DFT-r2SCAN run on orthorhombic LaLuO3, uniaxially strained by -1% along [100] finished: frequency of the lowest Γ-point optical mode (negative values denote imaginary frequencies) = 75.43 1/cm, mean electronic dielectric constant ε∞ = 4.362, polarization-averaged long-wavelength refractive index = 2.089
CAM-B3LYP run on AlAs, r²SCAN-relaxed geometry finished: calculated minimum direct band gap = 5.41 eV; vs expt.: smallest direct gap 3.0 eV (298 K)
DFT-r2SCAN run on Y2Sc3Se5 in #156 finished: net magnetization = 0.00 μ_B/atom
DFT (LDA) run on ZnSe, uniaxially strained by -3% along [001] (remark: without LO-TO splitting) finished: highest phonon wavenumber at q = 0 (without LO–TO splitting) = 222 1/cm; vs expt.: unstrained ZnSe (zincblende, F-43m): highest zone-centre phonon 207 cm⁻¹ (Raman scattering)
DFT-r2SCAN run on Cr2Rh8Pt in #12 finished: mean Bader effective charge QB of Cr = 0.94 e, mean Bader effective charge QB of Rh = -0.19 e, mean Bader effective charge QB of Pt = -0.35 e
r²SCAN+rVV10 run on Tl5Sb2Br12 in #12 finished: distance to the convex hull = 85 meV/atom, energy of cohesion = 2.58 eV/atom, mass per unit volume = 5.70 g cm⁻³, spin-orbit-corrected formation energy per atom = -0.683 eV/atom
r²SCAN + SOC run on Zn3In2Te6 in #146 (remark: The undoped crystal's own electrons and holes change the coefficient by 10 μV/K or more up to 10¹⁸ per cm³ at 900 K, and the second set's often at heavier doping and lower temperature too. Those values hang on the gap, and on giving electrons and holes the same relaxation time. r2SCAN usually makes a gap too narrow. HSE06 gives these bands a gap of 1.25 eV) finished: intrinsic thermopower at 600 K = -458 uV/K, intrinsic thermopower at 900 K = -255 uV/K
DFT-r2SCAN run on Nb2NiSi2 in #12 finished: CIELAB lightness L* = 77, color coordinate a* = 0.00, CIE b* = 4, chroma in the CIE L*a*b* colour space = 4